Computed values

Zn3Ru8Te19 in Pmn21 by HSE -> calculated band-gap energy 1.13 eV
V8Cr4CoNi3 in Cmmm by r²SCAN -> theoretical density 7.16 g/cm³, energy relative to competing phases 55 meV atom⁻¹, cohesion energy 4.45 eV/atom, DOS(E_F) 0.78 per eV per atom
MgMnSc2O6 in R-3 by r²SCAN+U -> average Bader charge of Mg 1.76 e, average Bader charge of Mn 2.03 e, average Bader charge of Sc 2.09 e, average Bader charge of O -1.33 e
Ce2Ir2Pb in P4/mbm by r²SCAN -> absorption cross section per particle volume (C_abs/V) for a small sphere immersed in water, 400 to 700 nm 11 μm²/μm³, absorption cross section per particle volume (C_abs/V) for a small sphere immersed in water, 700 to 1350 nm 3.3 μm²/μm³
AuAlSe2 in Ibam, interstitial Al, in the growth that favours it most by r²SCAN+rVV10 with HSE06 band edges -> defect formation energy of the +3 charge state for E_F at the valence band edge 3.70 eV, defect formation energy of the +2 charge state for E_F at the valence band edge 3.57 eV, defect formation energy of the +1 charge state for E_F at the valence band edge 3.84 eV, defect formation energy of the 0 charge state for E_F at the valence band edge 4.41 eV
Ca2Pd5In in I4/mmm by r²SCAN -> average Bader charge of Ca 1.32 e, average Bader charge of Pd -0.58 e, average Bader charge of In 0.26 e
Cd3O2S in Cc, absolute temperature 300 K by r²SCAN -> median mean free path (MFP) of heat-conducting phonons 28 nm, median heat-carrier speed 1.9 km/s, median relaxation time τ of the heat carriers 16 ps
Ca4BiPO in I4mm by r²SCAN -> vib. free energy (50 K) 35 meV atom⁻¹, vib. free energy (100 K) 31 meV atom⁻¹, vib. free energy (200 K) 13 meV atom⁻¹, vib. free energy (298 K) -16 meV atom⁻¹, vib. free energy (600 K) -146 meV atom⁻¹, vib. free energy (1000 K) -377 meV atom⁻¹
Gd2Co12P7 in P-6 by r²SCAN -> density of electronic states at ε_F 0.33 per eV per atom
C10H11NO3S in P-1 by r²SCAN+rVV10 -> effective mass of electrons at an angle of 4° to [1−10] 24 m₀
La2Se3 in P2_1/m by r²SCAN+rVV10 -> energy above hull (E_hull) 76 meV atom⁻¹, cohesion energy 5.59 eV/atom, theoretical density 5.65 g/cm³; vs experiment: La2Se3 (I-43d): cohesive energy 5.11 eV per atom (heats of formation), density 6.32 g/cm³
BaMgAsH in P4/nmm, neutral H vacancy (V(H)), calculated in a cell of 32 atoms by GGA-PBEsol (remark: doubtful: the moment doesn't fit the electron count, so bands are partly filled on this k-mesh) -> net spin magnetization integrated over the cell 0.774 Bohr magnetons, maximum site-projected spin moment 0.021 Bohr magnetons
P-3m1 PtSe2(0001) on Pmmn Cu3Al(001) by r²SCAN+rVV10 -> work of separation (WoS) 0.92 J/m2, minimum distance across the interface d_min 2.30 angstrom, ΔΦ (PtSe2 relative to Cu3Al) 0.09 eV
B2 FeRh by r²SCAN (remark: without LO-TO splitting) -> top zone-centre optical mode 208 cm^-1
LiNiPdO4 in Imma by r²SCAN+U shifted to the HSE06 gap -> n (E ∥ a, λ = 589 nm) 2.76, refractive index along the b axis at 589 nm 2.81, refractive index along the c axis at 589 nm 2.58
CePO4 in P2_1/c by r²SCANh -> average volume per atom 12.5 Å3/atom; vs experiment: volume 12.50 Å³/atom (diffraction)
orthorhombic ZnSiN2 in Pna21, (210) surface by r²SCAN -> surface energy γ 2.23 J/m2
Ca2LaAgTe4 in P2/m by r²SCAN+rVV10 -> rate of change of the band gap with pressure -59.0 meV/GPa, calculated dE_g/d ln V 2.68 eV, calculated slope of the minimum direct gap vs. ln(V/V_0) 2.50 eV, bulk modulus of elasticity 45.5 GPa
CsMg4SbBi2 in P4/mmm by HSE -> elastic constant C33 28.68 GPa, elastic constant C44 9.64 GPa, ν_H 0.228, longitudinal acoustic velocity (polycrystalline average) 2.882 km/s, transverse acoustic velocity v_T in polycrystalline form 1.711 km/s, θ_D^el 175.5 K
RbNa2H3 in Immm by DFT-LDA -> lowest optical phonon frequency at Γ (imaginary shown as negative) 79.39 cm^-1, average ε_∞ 3.228, long-wavelength index of refraction (isotropic average) 1.797
TiMnCo in Imma by r²SCAN -> compression modulus 129 GPa
Sc5Ga2O2 (121) surface in Imma by r²SCAN -> surface energy γ 1.18 J/m2
tetragonal BiOF(001) with a tetragonal TiH2(101) overlayer by r²SCAN+rVV10 -> minimum distance across the interface d_min 2.21 angstrom, interface dipole 0.80 eV
Ca6Ni2Au in Immm by r²SCAN -> absorption cross section per particle volume (C_abs/V) for a small sphere immersed in water, 400 to 700 nm 34 μm²/μm³, absorption cross section per particle volume (C_abs/V) for a small sphere immersed in water, 700 to 1350 nm 6.7 μm²/μm³
CsRh5S8 in C2/m by r²SCAN -> EFG V_zz (Cs) -8.40 ×10²¹ V/m², Cs quadrupolar asymmetry parameter η_Q 0.82, magnitude of C_Q(Cs) 0.696 MHz, highest NQR transition frequency for Cs 0.138 MHz
Cu3Si in Pm-3m, in the Cu3Ge lattice by GGA-PBEsol -> lowest optical phonon frequency at Γ (imaginary shown as negative) 120.8 cm^-1
ZnTe in P6422 by r²SCAN+rVV10 (remark: without LO-TO splitting) -> top zone-centre optical mode 198 cm^-1; vs experiment: ZnTe (zinc blende, F-43m): highest zone-centre phonon 177 cm⁻¹ (single crystal, 300 K, off-resonance Raman)
CaYAgS3 in C2/m, substitutional Te impurity at the S site (Te(S)) (next to 4 Ag and 2 Y), 1 out of 18 by r²SCAN -> a 17.48 angstrom, lattice parameter b 3.895 angstrom, c 8.162 angstrom, doped-site bond distance d_avg, averaged over the 6 nearest neighbours 2.885 angstrom, relative variation of the volume per atom 1.874 %
Tl6SeI4 in P4/mnc by HSE -> enthalpy of formation -0.66 eV/atom; vs experiment: formation enthalpy -609.7 kJ/mol (298 K, EMF)
Ba2BiNbO6 in C2/m by GGA-PBEsol -> enthalpy of formation -2.60 eV/atom
TaRu2RhAl2 in P4mm by GGA-PBEsol -> average volume per atom 14.1 Å3/atom
PdSnS4 in P2/m by r²SCAN+rVV10 -> calculated minimum direct energy gap 0.92 eV, calculated electronic band gap E_g with SOC included 0.47 eV